Calculated properties

Task: estimate the r2SCAN meta-GGA result for chalcopyrite zinc tin diphosphide (space group I-42d) (for T = 300 K).
Answer: lattice thermal conductivity (a) 38 W/(m K), lattice thermal conductivity (b) 38 W/(m K) and lattice thermal conductivity (c) 39 W/(m K)
Experiment gives ZnSnP2 (I-42d) a thermal conductivity of 4.2 W/(m K) (polycrystal, 300 K, flash thermal diffusivity).

Q: What does r²SCAN+rVV10 give for monoclinic Ba3B2S6 (space group C2/c) (for T = 600 K)?
A: The lattice thermal conductivity is 0.93 W/(m K), the isotopically pure lattice thermal conductivity is 0.93 W/(m K), the lattice thermal conductivity in 100 nm grains is 0.77 W/(m K), the lattice thermal diffusivity is 0.62 mm²/s, the isochoric heat capacity is 1.49 MJ/(m³ K) and the heat capacity weighted anharmonic linewidth percent of frequency is 5.0.

Task: estimate the r2SCAN meta-GGA result for BaCaFeN2 (space group C2/m) (at 600 K).
Answer: lattice thermal conductivity (a) 3.6 W/(m K), lattice thermal conductivity (b) 3.0 W/(m K) and lattice thermal conductivity (c) 2.8 W/(m K)

Task: estimate the r²SCAN+rVV10 result for monoclinic P2S7 (space group P21/c) (for T = 300 K).
Answer: lattice thermal conductivity (c) 1.3 W/(m K)

Task: estimate the r²SCAN+U result for monoclinic Ba2Ni3O8 (barium nickel oxide) (space group C2/m) (for T = 300 K).
Answer: lattice thermal conductivity (a) 6.9 W/(m K), lattice thermal conductivity (b) 8.8 W/(m K) and lattice thermal conductivity (c) 11 W/(m K)

Q: What does r²SCAN+U give for orthorhombic dicobalt trioxide (Co2O3) (space group Pbca) (for T = 300 K)?
A: The lattice thermal conductivity (a) is 71 W/(m K), the lattice thermal conductivity (b) is 63 W/(m K) and the lattice thermal conductivity (c) is 49 W/(m K).

Q: What does r²SCAN+U give for NiMnTeO6 (space group P42nm) (at 300 K)?
A: The lattice thermal conductivity (a) is 26 W/(m K), the lattice thermal conductivity (b) is 26 W/(m K) and the lattice thermal conductivity (c) is 31 W/(m K).

Q: What does r2SCAN meta-GGA give for trigonal SnBiSbO6 (space group P-31c) (for T = 600 K)?
A: The lattice thermal conductivity (a) is 3.3 W/(m K), the lattice thermal conductivity (b) is 3.3 W/(m K) and the lattice thermal conductivity (c) is 2.7 W/(m K).

Q: What does r²SCAN+U give for rhombohedral cobalt orthogermanate (Co2GeO4) (space group R-3m) (for T = 600 K)?
A: The lattice thermal conductivity (a) is 10 W/(m K), the lattice thermal conductivity (b) is 10 W/(m K) and the lattice thermal conductivity (c) is 11 W/(m K).

Q: What does r2SCAN meta-GGA give for SmAsO4 (space group I41/a) (at 300 K)?
A: The lattice thermal conductivity is 8.9 W/(m K), the isotopically pure lattice thermal conductivity is 9.1 W/(m K), the lattice thermal conductivity in 100 nm grains is 5.7 W/(m K), the lattice thermal diffusivity is 3.6 mm²/s, the isochoric heat capacity is 2.48 MJ/(m³ K) and the heat capacity weighted anharmonic linewidth percent of frequency is 1.1.

Q: What does r²SCAN+rVV10 give for MnSbSe4 (space group P2/m) (at 600 K) (remark: metallic, and in good metals electrons carry most of the heat; the lattice part leaves out scattering by electrons, so may be too high)?
A: The lattice thermal conductivity (a) is 0.58 W/(m K), the lattice thermal conductivity (b) is 4.6 W/(m K) and the lattice thermal conductivity (c) is 4.0 W/(m K).

Task: estimate the r2SCAN meta-GGA result for tetragonal SrLa2Ta2N6 (strontium lanthanum tantalum nitride) (space group I4/mmm) (for T = 600 K).
Answer: lattice thermal conductivity 2.8 W/(m K), isotopically pure lattice thermal conductivity 2.8 W/(m K), lattice thermal conductivity in 100 nm grains 2.5 W/(m K), lattice thermal diffusivity 1.1 mm²/s, isochoric heat capacity 2.52 MJ/(m³ K) and heat capacity weighted anharmonic linewidth percent of frequency 6.1

Task: estimate the r2SCAN meta-GGA result for langasite-type strontium tantalum gallium silicate (for T = 600 K).
Answer: lattice thermal conductivity 1.2 W/(m K), isotopically pure lattice thermal conductivity 1.2 W/(m K), lattice thermal conductivity in 100 nm grains 1.2 W/(m K), lattice thermal diffusivity 0.43 mm²/s, isochoric heat capacity 2.84 MJ/(m³ K) and heat capacity weighted anharmonic linewidth percent of frequency 6.2

Q: What does r²SCAN+U give for La3Ni2O7 (space group Cmcm) (at 300 K)?
A: The lattice thermal conductivity is 2.0 W/(m K), the isotopically pure lattice thermal conductivity is 2.0 W/(m K), the lattice thermal conductivity in 100 nm grains is 1.9 W/(m K), the lattice thermal diffusivity is 0.74 mm²/s, the isochoric heat capacity is 2.76 MJ/(m³ K) and the heat capacity weighted anharmonic linewidth percent of frequency is 5.8.

Q: What does r2SCAN meta-GGA give for orthorhombic AgNbS3 (silver niobium sulfide) (space group Cmcm) (for T = 300 K)?
A: The lattice thermal conductivity (a) is 6.3 W/(m K), the lattice thermal conductivity (b) is 1.5 W/(m K) and the lattice thermal conductivity (c) is 6.7 W/(m K).

Task: estimate the r2SCAN meta-GGA result for monoclinic NaPr2OsO6 (sodium praseodymium osmium oxide) (space group P21/c) (for T = 300 K).
Answer: lattice thermal conductivity (a) 3.8 W/(m K), lattice thermal conductivity (b) 3.9 W/(m K) and lattice thermal conductivity (c) 3.3 W/(m K)